Calculated properties

compound & space group & case & method & remark & result & experimental value \\
\hline
ZrPtGa5 & P4/mmm & - & PBEsol & - & lattice parameter a 4.264 Å; lattice parameter c 6.581 Å; calculated density 8.812 g/cc; average nearest-neighbor distance ⟨d$_{NN}$⟩ 2.636 Å & - \\
Hg2 Mg2 Te5 Zn1 & No. 119 & (001)-plane biaxial strain: -1% & r2SCAN & - & lattice parameter a 4.510 Å; lattice parameter c 32.60 Å; calculated density 5.775 g/cc; average nearest-neighbor distance ⟨d$_{NN}$⟩ 2.765 Å; minimum first-shell distance around Te 2.688 Å; longest Te bond length in the first coordination shell 2.837 Å & - \\
Ag1 La5 & No. 123 & (110)-plane biaxial strain: +1% & r2SCAN & - & lattice parameter a 3.815 Å; lattice parameter c 13.95 Å; calculated density 6.567 g/cc; average nearest-neighbor distance ⟨d$_{NN}$⟩ 3.474 Å; minimum first-shell distance around Ag 3.272 Å; longest Ag bond length in the first coordination shell 3.317 Å & - \\
AlB3N4 & Pm & -0.5% uniaxial strain along [001] & r2SCAN+rVV10 & - & lattice parameter a 4.460 Å; lattice parameter b 2.624 Å; lattice parameter c 5.182 Å; calculated density 3.188 g/cc; average nearest-neighbor distance ⟨d$_{NN}$⟩ 1.538 Å; minimum first-shell distance around N 1.469 Å & - \\
In3 O2 Sr7 & No. 65 & -1% axial strain in the [100] direction & r2SCAN & - & lattice parameter a 5.079 Å; lattice parameter b 25.53 Å; lattice parameter c 5.282 Å; calculated density 4.799 g/cc; average nearest-neighbor distance ⟨d$_{NN}$⟩ 2.775 Å; minimum first-shell distance around In 3.311 Å & - \\
Li1 Mg1 O4 P1 & No. 62 & - & HSEsol & - & lattice parameter a 10.068 Å; lattice parameter b 5.854 Å; lattice parameter c 4.647 Å & a = 10.147, b = 5.909, c = 4.692 Å (diffraction, on the paper's own axes) \\
Al4 N1 Sb3 & No. 121 & +3% axial strain in the [110] direction & r2SCAN & - & lattice parameter a 5.832 Å; lattice parameter c 10.92 Å; calculated density 4.360 g/cc; average nearest-neighbor distance ⟨d$_{NN}$⟩ 2.227 Å; minimum first-shell distance around Al 1.957 Å; longest Al bond length in the first coordination shell 1.963 Å & - \\
ordered Ba$_{0.5}$Sr$_{0.5}$O$_2$ & No. 65 & (100)-plane biaxial strain: -1% & r2SCAN & - & lattice parameter a 5.250 Å; lattice parameter b 6.695 Å; lattice parameter c 5.169 Å; calculated density 5.281 g/cc; average nearest-neighbor distance ⟨d$_{NN}$⟩ 1.857 Å; minimum first-shell distance around Sr 2.603 Å & - \\
Cr3C2 & Pnma & - & vdW-DF-cx & - & lattice parameter a 5.436 Å; lattice parameter b 2.771 Å; lattice parameter c 11.374 Å & a = 5.553 Å (on the paper's own axes) \\
Ge11 Sn1 & No. 21 & (010)-plane biaxial strain: -0.5% & r2SCAN & - & lattice parameter a 5.725 Å; lattice parameter b 17.31 Å; lattice parameter c 5.724 Å; calculated density 5.374 g/cc; average nearest-neighbor distance ⟨d$_{NN}$⟩ 2.471 Å; minimum first-shell distance around Ge 2.455 Å & - \\
Mn1 Os1 Si2 & No. 4 & at 6 gigapascals & PBEsol & - & lattice parameter a 4.566 Å; lattice parameter b 4.599 Å; lattice parameter c 4.564 Å; calculated density 10.44 g/cc; average nearest-neighbor distance ⟨d$_{NN}$⟩ 2.308 Å; minimum first-shell distance around Os 2.360 Å & - \\
orthorhombic BaI2 & Pnma & - & LAK & - & lattice parameter a 9.082 Å; lattice parameter b 5.438 Å; lattice parameter c 10.900 Å & a = 8.922, b = 5.304, c = 10.695 Å (quoted from Brackett et al., on the paper's own axes) \\
PtInSi & P4/nmm & +1.5% uniaxial strain along [110] & r2SCAN & - & lattice parameter a 4.290 Å; lattice parameter c 6.106 Å; calculated density 9.990 g/cc; average nearest-neighbor distance ⟨d$_{NN}$⟩ 2.583 Å; minimum first-shell distance around Si 2.457 Å; longest Si bond length in the first coordination shell 2.457 Å & - \\
K1 La1 O6 Ti2 & No. 12 & - & r2SCAN & - & lattice parameter a 11.40 Å; lattice parameter b 5.413 Å; lattice parameter c 5.903 Å & - \\
Mg2 Pb1 Se4 Sn1 & No. 25 & - & HSE06 & - & lattice parameter a 4.035 Å; lattice parameter b 5.902 Å; lattice parameter c 8.299 Å; calculated density 5.801 g/cc; average nearest-neighbor distance ⟨d$_{NN}$⟩ 2.780 Å & - \\
Cd1 Pb2 Se4 Sn1 & No. 160 & +0.8% axial strain in the [0001] direction & HSE06 & - & lattice parameter a 4.248 Å; lattice parameter c 41.87 Å; calculated density 7.320 g/cc; average nearest-neighbor distance ⟨d$_{NN}$⟩ 2.974 Å; minimum first-shell distance around Sn 2.995 Å; longest Sn bond length in the first coordination shell 3.026 Å & - \\
CoP$_3$ skutterudite & - & - & PBEsol & - & lattice parameter a 7.641 Å & a = 7.707 Å (skutterudite, 298 K) \\
inverse Heusler Fe$_2$CoGa & - & - & vdW-DF2 & - & lattice parameter a 5.869 Å & - \\
MoSi2C3 & Cmc21 & - & r2SCAN & - & lattice parameter a 3.098 Å; lattice parameter b 17.30 Å; lattice parameter c 5.006 Å; calculated density 4.657 g/cc; average nearest-neighbor distance ⟨d$_{NN}$⟩ 1.905 Å & - \\
Mg1 Se1 & No. 136 & - & HSE06 & - & lattice parameter a 7.174 Å; lattice parameter c 4.261 Å; calculated density 3.129 g/cc; average nearest-neighbor distance ⟨d$_{NN}$⟩ 2.555 Å; mean Mg–neighbor distance (4 nearest neighbors) 2.574 Å & Mg1 Se1 (cubic): density 4.2 g/cm³ \\
Ga7AlSb8 & Amm2 & Ge substituting for Ga (site 3 of 4), 1 in 14 & r2SCAN & - & lattice parameter a 8.745 Å; lattice parameter b 8.818 Å; lattice parameter c 12.16 Å; ⟨d⟩ from the doped site to its 4 NNs 2.703 Å; volume change per atom 1.300 % & - \\
monoclinic Li$_2$ZrO$_3$ & No. 15 & - & HSE06 & - & lattice parameter a 5.402 Å; lattice parameter b 8.991 Å; lattice parameter c 5.409 Å; interaxial angle β 112.74 degrees & a = 5.427, b = 9.031, c = 5.423 Å (powder X-ray diffraction, on the paper's own axes) \\
SrYIr4 & F-43m & - & PBEsol & - & lattice parameter a 7.562 Å; calculated density 14.52 g/cc; average nearest-neighbor distance ⟨d$_{NN}$⟩ 2.826 Å & - \\
I4 Se1 Tl6 & No. 128 & - & revPBE & it relaxed far from the starting structure & lattice parameter a 10.179 Å; lattice parameter c 10.336 Å & a = 9.18, c = 9.68 Å \\